When wurtzite Ge0.5Si0.5 (#186) is calculated with r2SCAN, the peak center of the strongest Raman line is 412 cm^-1, the percentage share of the strongest Raman line in the spectrum's area is 42, the scattering efficiency of the most intense Raman band is 2100 ×10⁻⁹ per cm per sr, the spectrally integrated Raman efficiency (all bands) is 5100 ×10⁻⁹ per cm per sr and the mean ε∞ is 12.61. We ran r2SCAN on triclinic rubidium hydrogen selenate (RbHSeO4) (#1) and found that its peak center of the strongest Raman line is 829 cm^-1, its percentage share of the strongest Raman line in the spectrum's area is 11, its scattering efficiency of the most intense Raman band is 45 ×10⁻⁹ per cm per sr, its spectrally integrated Raman efficiency (all bands) is 410 ×10⁻⁹ per cm per sr and its mean ε∞ is 2.37. We ran r²SCAN+rVV10 and r²SCAN on tetragonal AlPSe4 (#112) and found that its peak center of the strongest Raman line is 236 cm^-1, its percentage share of the strongest Raman line in the spectrum's area is 31, its scattering efficiency of the most intense Raman band is 3700 ×10⁻⁹ per cm per sr, its spectrally integrated Raman efficiency (all bands) is 12000 ×10⁻⁹ per cm per sr and its mean ε∞ is 5.41. When cubic In2PdLi (#225) is calculated with r2SCAN, the peak center of the strongest Raman line is 125 cm^-1. We ran r2SCAN on cubic ordered Mg0.25Zn0.75S (#215) and found that its peak center of the strongest Raman line is 108 cm^-1, its percentage share of the strongest Raman line in the spectrum's area is 55, its scattering efficiency of the most intense Raman band is 28 ×10⁻⁹ per cm per sr, its spectrally integrated Raman efficiency (all bands) is 51 ×10⁻⁹ per cm per sr and its mean ε∞ is 4.97. When tetragonal TiPbO4 (#109) is calculated with r2SCAN, the peak center of the strongest Raman line is 380 cm^-1, the percentage share of the strongest Raman line in the spectrum's area is 33, the scattering efficiency of the most intense Raman band is 1300 ×10⁻⁹ per cm per sr, the spectrally integrated Raman efficiency (all bands) is 4000 ×10⁻⁹ per cm per sr and the mean ε∞ is 6.63. We ran r2SCAN on tetragonal InZn2AgS4 (#121) and found that its peak center of the strongest Raman line is 325 cm^-1, its percentage share of the strongest Raman line in the spectrum's area is 33, its scattering efficiency of the most intense Raman band is 1000 ×10⁻⁹ per cm per sr, its spectrally integrated Raman efficiency (all bands) is 3000 ×10⁻⁹ per cm per sr and its mean ε∞ is 5.99. We ran r2SCAN on α-BIBO and found that its peak center of the strongest Raman line is 165 cm^-1, its percentage share of the strongest Raman line in the spectrum's area is 17, its scattering efficiency of the most intense Raman band is 80 ×10⁻⁹ per cm per sr, its spectrally integrated Raman efficiency (all bands) is 470 ×10⁻⁹ per cm per sr and its mean ε∞ is 3.31. When it is measured, the electronic permittivity is 2.9 (monoclinic, single crystal, along b, 300 K, polarized IR reflectivity). We ran r2SCAN on tetragonal GaAg2BSe4 (#82) and found that its peak center of the strongest Raman line is 180 cm^-1, its percentage share of the strongest Raman line in the spectrum's area is 42, its scattering efficiency of the most intense Raman band is 3400 ×10⁻⁹ per cm per sr, its spectrally integrated Raman efficiency (all bands) is 8200 ×10⁻⁹ per cm per sr and its mean ε∞ is 7.96. When monoclinic BaAs2O6 (#15) is calculated with r2SCAN, the peak center of the strongest Raman line is 882 cm^-1, the percentage share of the strongest Raman line in the spectrum's area is 21, the scattering efficiency of the most intense Raman band is 120 ×10⁻⁹ per cm per sr, the spectrally integrated Raman efficiency (all bands) is 580 ×10⁻⁹ per cm per sr and the mean ε∞ is 3.17. We ran r2SCAN on Zn2MoO4(TeO3) (P21) and found that its peak center of the strongest Raman line is 934 cm^-1, its percentage share of the strongest Raman line in the spectrum's area is 24, its scattering efficiency of the most intense Raman band is 370 ×10⁻⁹ per cm per sr, its spectrally integrated Raman efficiency (all bands) is 1500 ×10⁻⁹ per cm per sr and its mean ε∞ is 3.82. We ran r²SCAN+rVV10 and r²SCAN on orthorhombic Ag2SiTe2Se (#36) and found that its peak center of the strongest Raman line is 171 cm^-1, its percentage share of the strongest Raman line in the spectrum's area is 29, its scattering efficiency of the most intense Raman band is 11000 ×10⁻⁹ per cm per sr, its spectrally integrated Raman efficiency (all bands) is 36000 ×10⁻⁹ per cm per sr and its mean ε∞ is 9.71. We ran r2SCAN on YPd2Sb (Fm-3m) and found that its peak center of the strongest Raman line is 69 cm^-1. When tetragonal SnIn2Te4 (#82) is calculated with r²SCAN+rVV10 and r²SCAN, the peak center of the strongest Raman line is 104 cm^-1, the percentage share of the strongest Raman line in the spectrum's area is 55, the scattering efficiency of the most intense Raman band is 110000 ×10⁻⁹ per cm per sr, the spectrally integrated Raman efficiency (all bands) is 200000 ×10⁻⁹ per cm per sr and the mean ε∞ is 13.87.